Ta3Ni on amorphous Al2O3 / r²SCAN with HSE06 band edges (remark: a learned potential made the glass; doubtful) / hole Schottky barrier 4.342 eV
PtNiGe2 (P21/m, no. 11) / r²SCAN / G 65.2 GPa / tensile modulus 172 GPa / transverse contraction ratio 0.31 / mass density 11.1 g cm⁻³ / bulk modulus 153 GPa / A_U 0.65
Zn2AuCu2Ni2 (C2/m, no. 12) / r²SCAN / free-carrier plasma energy without interband screening 6.36 eV / smallest eigenvalue of the unscreened plasma frequency tensor 6.21 eV / −ε′/ε″ (633 nm) 0.28 / solar absorptance α_s (opaque) 33 % / VLT (10 nm film) 24 % / hyperbolic spectral bandwidth Δ(ħω) 0.00 eV
Sn3VLa (P63/mmc, no. 194) / r²SCAN / average QTAIM charge of La 1.46 e / average QTAIM charge of V 0.71 e / average QTAIM charge of Sn -0.72 e
TaRb2CsPo4 (I-42m, no. 121) / r²SCAN+D3(BJ) / V/N 46.0 Å^3/atom
Y2Zn (I4/mcm) / optB86b-vdW / density of states N(E) averaged over approximately E_F ± 0.2 eV 1.834 states/eV per atom
C2N3S3 (P21/c) / r²SCAN+rVV10 / elastic modulus c44 4.3 GPa / elastic modulus c55 14.2 GPa / elastic modulus c66 7.9 GPa / elastic modulus c15 -5.9 GPa / elastic modulus c25 3.8 GPa / elastic modulus c35 -1.7 GPa
NiFeTi4 (P4/mmm, no. 123) / PET-OMat-S (machine-learned potential) / wavenumber of the lowest-lying optical phonon at the Brillouin zone centre (negative if imaginary) 100.1 cm⁻¹
Ag3YSe3 (R-3, no. 148) / r²SCAN / K_0 46 GPa
TiTa2Se2S4 (P3m1) / r²SCAN+rVV10 / zz component of the Ti electric-field-gradient tensor in its principal axis system -5.33 ×10²¹ V/m² / η of the EFG at Ti 0.00 / Ti quadrupolar coupling constant C_Q (absolute value) 31.8 MHz / Ti NQR frequency ν_NQR (highest line) 6.82 MHz
HfCr2 (Fd-3m) / PET-OMat-S (machine-learned potential) / V/N 14.8 Å^3/atom
Al7In24SbP32 (P-43m, no. 215) / HSEsol / theoretical energy gap 0.77 eV
LaSr2O3 (P-3m1, no. 164) / r²SCAN / theoretical energy gap 0.00 eV
CaTi2O10P2 (Fdd2, no. 43) / r²SCAN (remark: signs depend on the cell's orientation) / piezoelectric strain constant d15 -8.6 pC/N / piezoelectric strain constant d24 -0.1 pC/N / piezoelectric strain constant d31 -5.4 pC/N / piezoelectric strain constant d32 2.6 pC/N / piezoelectric strain constant d33 -1.7 pC/N
Zn3HgSTe3 (R3m, no. 160), +1.5% biaxial strain in the (0001) plane / PBE0-1/3 / theoretical energy gap 1.78 eV
tetragonal K2TeBr6 / HSE / theoretical energy gap 2.71 eV; vs expt.: K2TeBr6 (P21/c): optical gap = 2.17 eV (optical)
U2LiKS5 (I4/mcm, no. 140) / r²SCAN / largest spin magnetic moment in an atom-centered sphere 1.86 μB / energy of the lowest competing magnetic order relative to the lowest altermagnetic order -7.3 meV per magnetic atom
LaPd6Al4 (P-6m2) / r²SCAN / density of states at the Fermi energy 0.49 per eV per atom
V2Nb2TaN5 (P3m1, no. 156) / HSE / density of states N(E) averaged over approximately E_F ± 0.2 eV 0.038 states/eV per atom
Ga2SiO3 (P4/n, no. 85) / r²SCAN / net spin moment 0.00 μB per atom
chalcopyrite GaAgS2, (102) surface plane, S-terminated, with Ag2Ga2S2 beneath, from the bulk band edges / r²SCAN / surface electron affinity 4.49 eV
PdTiBa2O6 (Fm-3m, no. 225) / DFT-LDA / theoretical direct band gap 0.671 eV
amorphous Nb35Ti35Zr30 oxide / r²SCAN+rVV10 (remark: a learned potential made the glass) / mean Z*_Nb 6.11 e / mean Z*_O -2.57 e / mean Z*_Ti 5.09 e / mean Z*_Zr 5.54 e
ScAl5N6 (P3m1) / TM / directional harmonic mean hole mass ⟨1/m_h*⟩⁻¹ 1.392 m0